Crystal; Symmetry; System; Method; Remark; Result; experimental value
Ru3MnSc2; P63/mmc; -; r2SCAN meta-GGA; -; "energy above hull (E_hull) 19 meV atom⁻¹; E_coh per atom 5.43 eV atom⁻¹; total density of states (TDOS) at EF 0.94 per eV per atom; bare Sommerfeld coefficient 13.26 mJ/(mol K²); volumetric mass density 7.73 g/cc"; -
TlV2WO8; C2/m; -; r2SCAN+U; -; "energy above hull (E_hull) 53 meV atom⁻¹; total density of states (TDOS) at EF 0.08 per eV per atom; bare Sommerfeld coefficient 2.2 mJ/(mol K²); volumetric mass density 5.05 g/cc; Fermi-level DOS including spin-orbit effects 0.08 per eV per atom"; -
NaCl-type TbTe; -; element: Te; r2SCAN+rVV10, harmonic, at constant volume; -; harmonic heat capacity at 298 K by r2SCAN 48.8 J/(mol K); -
AlCo4W; P-3m1; -; PBEsol+DMFT; -; linear specific heat coefficient γ 41.640 mJ/(mol K²); -
Pd7ZrGe2; I4/mmm; -; r2SCAN meta-GGA; -; "energy above hull (E_hull) 27 meV atom⁻¹; E_coh per atom 4.84 eV atom⁻¹; total density of states (TDOS) at EF 0.22 per eV per atom; bare Sommerfeld coefficient 5.3 mJ/(mol K²); volumetric mass density 10.04 g/cc"; -
GaCuO2; C2/m; -; GGA-PBEsol; doubtful: it relaxed to a cell whose proportions differ from the given one's by over 8%; "average linear thermal expansion coefficient at 300 K 6.630 ×10⁻⁶ K⁻¹; average Grüneisen parameter at 300 K 1.063; Cp (300 K) 78.20 J/(mol K); absolute entropy at 298.15 K 83.56 J/(mol K)"; GaCuO2 (R-3m): standard entropy 83.3 J/(mol K) (298 K)
AlGaCu4; C2/m; -; r2SCAN meta-GGA; -; "energy above hull (E_hull) 36 meV atom⁻¹; E_coh per atom 3.81 eV atom⁻¹; total density of states (TDOS) at EF 0.22 per eV per atom; bare Sommerfeld coefficient 3.06 mJ/(mol K²); volumetric mass density 7.84 g/cc"; -
Pd12Ba2As7; P-3; -; r2SCAN meta-GGA; -; "energy above hull (E_hull) 35 meV atom⁻¹; E_coh per atom 4.09 eV atom⁻¹; total density of states (TDOS) at EF 0.58 per eV per atom; bare Sommerfeld coefficient 29.0 mJ/(mol K²); volumetric mass density 9.11 g/cc"; -
CoMnCaAs2; Cm; -; r2SCAN meta-GGA; -; "energy above hull (E_hull) 85 meV atom⁻¹; E_coh per atom 3.83 eV atom⁻¹; total density of states (TDOS) at EF 0.32 per eV per atom; bare Sommerfeld coefficient 3.80 mJ/(mol K²); volumetric mass density 5.02 g/cc"; -
SnTi3; Pm-3m; +0.8% (001) biaxial strain; PBEsol+DMFT; -; linear specific heat coefficient γ 17.912 mJ/(mol K²); -
Ni7Y3Ge4; C2/m; -; r2SCAN meta-GGA; -; "energy above hull (E_hull) 43 meV atom⁻¹; E_coh per atom 4.92 eV atom⁻¹; total density of states (TDOS) at EF 0.62 per eV per atom; bare Sommerfeld coefficient 20.3 mJ/(mol K²); volumetric mass density 7.58 g/cc"; -
Mg2In3Ga2; P-1; -; r2SCAN meta-GGA; -; "energy above hull (E_hull) 69 meV atom⁻¹; E_coh per atom 2.38 eV atom⁻¹; total density of states (TDOS) at EF 0.31 per eV per atom; bare Sommerfeld coefficient 5.18 mJ/(mol K²); volumetric mass density 5.61 g/cc"; -
AlCdAsTe; R3m; -; GGA-PBEsol; -; "lowest ω_opt(Γ) (< 0 if imaginary) 39.16 cm-1; average linear thermal expansion coefficient at 300 K 4.748 ×10⁻⁶ K⁻¹; average Grüneisen parameter at 300 K 0.543; Cp (300 K) 93.96 J/(mol K); absolute entropy at 298.15 K 150.48 J/(mol K)"; -
Rh3Ir3Pt; R-3; -; r2SCAN meta-GGA; -; "energy above hull (E_hull) 36 meV atom⁻¹; E_coh per atom 6.20 eV atom⁻¹; total density of states (TDOS) at EF 1.08 per eV per atom; bare Sommerfeld coefficient 17.78 mJ/(mol K²); volumetric mass density 18.12 g/cc; E_form (SOC) -0.013 eV atom⁻¹"; -
marcasite-type RuTe2; Pnnm; -; r2SCAN meta-GGA; -; "vibrational entropy S_vib at T = 50 K 7.5 J/(mol K); vibrational entropy S_vib at T = 100 K 30.6 J/(mol K); vibrational entropy S_vib at T = 200 K 71.1 J/(mol K); vibrational entropy S_vib at T = 298 K 98.4 J/(mol K); vibrational entropy S_vib at T = 600 K 149.4 J/(mol K); vibrational entropy S_vib at T = 1000 K 187.2 J/(mol K)"; RuTe2 (Pa-3): standard entropy 94.95 J/(mol K) (powder, 298.15 K, adiabatic calorimetry)
AuPd2Mg2Sc5; P4/mbm; -; r2SCAN meta-GGA; -; "energy above hull (E_hull) 43 meV atom⁻¹; E_coh per atom 4.08 eV atom⁻¹; total density of states (TDOS) at EF 0.57 per eV per atom; bare Sommerfeld coefficient 13.3 mJ/(mol K²); volumetric mass density 5.30 g/cc; E_form (SOC) -0.569 eV atom⁻¹"; -
RuRh2Te6; C2/m; -; PET-MAD, harmonic, on a structure that the potential relaxed and DFT didn't; -; "first phononic band gap edge ratio from a machine-learned interatomic potential (upper/lower, 1 when there is no gap) 1; MLIP zero-point energy E_ZPE 26.1 meV atom⁻¹; vibrational contribution to the entropy at T = 298 K (ML potential) 331.2 J/(mol K)"; -
Rh3MnLa2As4; P-4m2; -; r2SCAN meta-GGA; -; "energy above hull (E_hull) 22 meV atom⁻¹; E_coh per atom 4.92 eV atom⁻¹; total density of states (TDOS) at EF 0.43 per eV per atom; bare Sommerfeld coefficient 10.1 mJ/(mol K²); volumetric mass density 8.23 g/cc"; -
CuPd3Sb; P21/m; -; r2SCAN meta-GGA; -; "energy above hull (E_hull) 49 meV atom⁻¹; E_coh per atom 4.06 eV atom⁻¹; total density of states (TDOS) at EF 0.28 per eV per atom; bare Sommerfeld coefficient 3.30 mJ/(mol K²); volumetric mass density 10.79 g/cc; E_form (SOC) -0.302 eV atom⁻¹"; -
Zn2TeO5; C2/c; -; r2SCAN meta-GGA; -; "vibrational entropy S_vib at T = 50 K 11.2 J/(mol K); vibrational entropy S_vib at T = 100 K 41.6 J/(mol K); vibrational entropy S_vib at T = 200 K 105.6 J/(mol K); vibrational entropy S_vib at T = 298 K 160.8 J/(mol K); vibrational entropy S_vib at T = 600 K 280.0 J/(mol K); vibrational entropy S_vib at T = 1000 K 376.8 J/(mol K)"; -
In2PtCoLa6; P-1; -; r2SCAN meta-GGA; -; "energy above hull (E_hull) 98 meV atom⁻¹; E_coh per atom 4.37 eV atom⁻¹; total density of states (TDOS) at EF 0.74 per eV per atom; bare Sommerfeld coefficient 17.4 mJ/(mol K²); volumetric mass density 6.68 g/cc; E_form (SOC) -0.481 eV atom⁻¹"; -
Rh3NiNa2F12; R-3m; -; r2SCAN+U; -; "energy above hull (E_hull) 120 meV atom⁻¹; total density of states (TDOS) at EF 0.24 per eV per atom; bare Sommerfeld coefficient 10.1 mJ/(mol K²); volumetric mass density 3.73 g/cc"; -
WCaBa2O6; I4/m; -; GGA-PBEsol; -; "average linear thermal expansion coefficient at 300 K 10.46 ×10⁻⁶ K⁻¹; linear thermal expansion coefficient perpendicular to the c axis at 300 K 16.86 ×10⁻⁶ K⁻¹; linear thermal expansion coefficient parallel to the c axis at 300 K -2.322 ×10⁻⁶ K⁻¹; average Grüneisen parameter at 300 K 1.661; Cp (300 K) 207.7 J/(mol K); absolute entropy at 298.15 K 255.7 J/(mol K)"; -
Cr2MnNiO6; R3; -; r2SCAN+U; -; "CV,m at 50 K 9 J/(mol K); CV,m at 100 K 46 J/(mol K); CV,m at 200 K 128 J/(mol K); CV,m at 298 K 178 J/(mol K); CV,m at 600 K 228 J/(mol K); CV,m at 1000 K 241 J/(mol K)"; -
SrZnO2; R-3m; -; r2SCAN meta-GGA; -; "CV,m at 50 K 23.2 J/(mol K); CV,m at 100 K 49.2 J/(mol K); CV,m at 200 K 72.8 J/(mol K); CV,m at 298 K 83.2 J/(mol K); CV,m at 600 K 94.4 J/(mol K); CV,m at 1000 K 97.6 J/(mol K)"; -
Co2Ca2O5; Pbcm; -; r2SCAN+U; -; "energy above hull (E_hull) 70 meV atom⁻¹; total density of states (TDOS) at EF 0.09 per eV per atom; bare Sommerfeld coefficient 1.89 mJ/(mol K²); volumetric mass density 4.32 g/cc"; -
Y5LaAs6; C2/m; -; r2SCAN+rVV10; -; "energy above hull (E_hull) 13 meV atom⁻¹; E_coh per atom 5.51 eV atom⁻¹; total density of states (TDOS) at EF 0.08 per eV per atom; bare Sommerfeld coefficient 2.2 mJ/(mol K²); volumetric mass density 5.65 g/cc"; -
AgCaSb2; P4/nmm; -; r2SCAN+rVV10; -; "energy above hull (E_hull) 71 meV atom⁻¹; E_coh per atom 3.28 eV atom⁻¹; total density of states (TDOS) at EF 0.51 per eV per atom; bare Sommerfeld coefficient 4.84 mJ/(mol K²); volumetric mass density 6.48 g/cc; E_form (SOC) -0.539 eV atom⁻¹"; -
VMnF4; P21/c; -; r2SCAN+U; -; "CV,m at 50 K 22.8 J/(mol K); CV,m at 100 K 61.8 J/(mol K); CV,m at 200 K 109.8 J/(mol K); CV,m at 298 K 128.4 J/(mol K); CV,m at 600 K 144.0 J/(mol K); CV,m at 1000 K 147.6 J/(mol K)"; -
Ga2TeS4; I4/m; -; r2SCAN+rVV10; -; "vibrational entropy S_vib at T = 50 K 24.5 J/(mol K); vibrational entropy S_vib at T = 100 K 71.4 J/(mol K); vibrational entropy S_vib at T = 200 K 153.3 J/(mol K); vibrational entropy S_vib at T = 298 K 212.8 J/(mol K); vibrational entropy S_vib at T = 600 K 328.3 J/(mol K); vibrational entropy S_vib at T = 1000 K 415.8 J/(mol K)"; -
NaErO2; C2/c; -; r2SCAN meta-GGA; -; "CV,m at 50 K 13.6 J/(mol K); CV,m at 100 K 38.0 J/(mol K); CV,m at 200 K 70.0 J/(mol K); CV,m at 298 K 83.6 J/(mol K); CV,m at 600 K 95.2 J/(mol K); CV,m at 1000 K 98.0 J/(mol K)"; -
SnGa2Au6; C2/m; -; r2SCAN meta-GGA; -; "energy above hull (E_hull) 56 meV atom⁻¹; E_coh per atom 3.35 eV atom⁻¹; total density of states (TDOS) at EF 0.31 per eV per atom; bare Sommerfeld coefficient 6.66 mJ/(mol K²); volumetric mass density 13.83 g/cc; E_form (SOC) -0.078 eV atom⁻¹"; -